Ca2La3Si3O13 (P63/m) by hybrid DFT (HSE06) -> calculated E<sub>g</sub>^dir 1.44 eV
LiBeH3 (P-1) by hybrid DFT (HSE06) -> calculated E<sub>g</sub>^dir 6.08 eV, calculated SOC-corrected band gap 6.02 eV
CaMg<sub>3</sub>SiN<sub>4</sub> (I4<sub>1</sub>/a) by hybrid DFT (HSE06) -> calculated E<sub>g</sub>^dir 3.92 eV, calculated density 3.02 g/cm³, formation energy with respect to competing phases -30 meV per atom
RbSrBrCl2 (P4/mbm) by r²SCAN+rVV10 -> calculated E<sub>g</sub>^dir 5.29 eV
K<sub>2</sub>Ca<sub>2</sub>IrO<sub>6</sub> (C2/m) by hybrid DFT (HSE06) -> calculated E<sub>g</sub>^dir 2.45 eV
KMnP<sub>3</sub>O<sub>9</sub> (R3) by hybrid DFT (HSE06) -> calculated E<sub>g</sub>^dir 5.34 eV
spinel CdIn2O4 (Fd-3m) by hybrid DFT (HSE06) -> calculated E<sub>g</sub>^dir 2.65 eV, calculated SOC-corrected band gap 2.57 eV
Rb<sub>2</sub>CeSc<sub>2</sub>S<sub>6</sub> (C2/m) by hybrid DFT (HSE06) -> calculated E<sub>g</sub>^dir 2.57 eV, calculated SOC-corrected band gap 2.36 eV
CsSbH<sub>2</sub>Cl<sub>8</sub> (P-1) by r²SCAN+rVV10 -> calculated E<sub>g</sub>^dir 2.63 eV, calculated SOC-corrected band gap 2.47 eV
TbErCl6 (C2) by hybrid DFT (HSE06) (remark: 4f levels left out) -> calculated E<sub>g</sub>^dir 6.09 eV
tavorite-type V(PO<sub>4</sub>)F by hybrid DFT (HSE06) -> calculated E<sub>g</sub>^dir 2.88 eV
Ca2ZnSe2S (Cmc21) by hybrid DFT (HSE06) -> calculated E<sub>g</sub>^dir 3.15 eV, calculated density 3.77 g/cm³, formation energy with respect to competing phases 117 meV per atom
NaLiHfO<sub>3</sub> (C2/c) by hybrid DFT (HSE06) -> calculated E<sub>g</sub>^dir 6.26 eV, calculated SOC-corrected band gap 6.13 eV, calculated smallest direct gap including spin–orbit coupling (SOC) 6.26 eV
KCmSiSe<sub>4</sub> (P2<sub>1</sub>) by hybrid DFT (HSE06) -> calculated E<sub>g</sub>^dir 3.09 eV, calculated SOC-corrected band gap 2.78 eV
Cs<sub>2</sub>Rb<sub>2</sub>CdP<sub>2</sub> (R-3m) by hybrid DFT (HSE06) -> calculated E<sub>g</sub>^dir 1.66 eV, calculated SOC-corrected band gap 1.40 eV
CeNpS<sub>4</sub> (P4/mmm) by hybrid DFT (HSE06) -> calculated E<sub>g</sub>^dir 1.68 eV
K2SnSi3O9 (P63/m) by hybrid DFT (HSE06) -> calculated E<sub>g</sub>^dir 6.26 eV, calculated SOC-corrected band gap 5.95 eV, calculated smallest direct gap including spin–orbit coupling (SOC) 6.26 eV
LiBaLaCl6 (P-31c) by hybrid DFT (HSE06) -> calculated E<sub>g</sub>^dir 6.61 eV, calculated SOC-corrected band gap 6.48 eV
Zn2TcO4 (C2221) by hybrid DFT (HSE06) -> calculated E<sub>g</sub>^dir 3.10 eV
MnBPO (Pmc2<sub>1</sub>) by hybrid DFT (HSE06) -> calculated E<sub>g</sub>^dir 1.09 eV
Tl2AgICl6 (C2/m) by hybrid DFT (HSE06) -> calculated E<sub>g</sub>^dir 1.67 eV, calculated SOC-corrected band gap 1.55 eV, calculated smallest direct gap including spin–orbit coupling (SOC) 1.59 eV
Ag<sub>3</sub>CrO<sub>4</sub>F (P-43m) by hybrid DFT (HSE06) -> calculated E<sub>g</sub>^dir 2.79 eV, calculated SOC-corrected band gap 2.45 eV
Cs<sub>3</sub>Ag<sub>2</sub>Br<sub>2</sub>Cl<sub>3</sub> (I4/mmm) by hybrid DFT (HSE06) -> calculated E<sub>g</sub>^dir 3.98 eV, calculated SOC-corrected band gap 3.10 eV
GeSbTe<sub>3</sub> (R-3) by hybrid DFT (HSE06) -> calculated E<sub>g</sub>^dir 0.54 eV, calculated SOC-corrected band gap 0.34 eV, calculated smallest direct gap including spin–orbit coupling (SOC) 0.34 eV
Cs<sub>2</sub>AgAcCl<sub>6</sub> (Fm-3m) by hybrid DFT (HSE06) -> calculated E<sub>g</sub>^dir 5.41 eV, calculated SOC-corrected band gap 4.71 eV, calculated smallest direct gap including spin–orbit coupling (SOC) 5.37 eV
YAG (Y<sub>3</sub>Al<sub>5</sub>O<sub>12</sub>) (Ia-3d), geometry optimized with r2SCAN by mTASK -> calculated E<sub>g</sub>^dir 6.75 eV; vs experiment: optical gap 6.2 eV (garnet, approximate, ultraviolet absorption)
Li<sub>4</sub>YSbO<sub>6</sub> (C2) by hybrid DFT (HSE06) -> calculated E<sub>g</sub>^dir 5.29 eV, calculated SOC-corrected band gap 5.17 eV, calculated smallest direct gap including spin–orbit coupling (SOC) 5.29 eV
KSbS<sub>2</sub> (C2/c) by hybrid DFT (HSE06) -> calculated E<sub>g</sub>^dir 2.23 eV, calculated SOC-corrected band gap 2.13 eV; vs experiment: band gap 1.67 eV (polycrystal, 300 K, database entry flagged as not calculated)
Ag2Cr2SbS6 (C2/m) by hybrid DFT (HSE06) -> calculated E<sub>g</sub>^dir 1.02 eV, calculated SOC-corrected band gap 0.77 eV
Sr3MgSi2O8 (C2/c) by hybrid DFT (HSE06) -> calculated E<sub>g</sub>^dir 6.58 eV; vs experiment: Sr3MgSi2O8 (monoclinic P21/a, P21/c): band gap 5.96 eV (powder, diffuse reflectance spectroscopy)
Pm3MgAlS7 (P63) by DFT (r2SCAN) (remark: 4f levels left out) -> calculated E<sub>g</sub>^dir 3.15 eV
K3La3TiS8 (R-3m) by hybrid DFT (HSE06) -> calculated E<sub>g</sub>^dir 2.48 eV, calculated SOC-corrected band gap 2.44 eV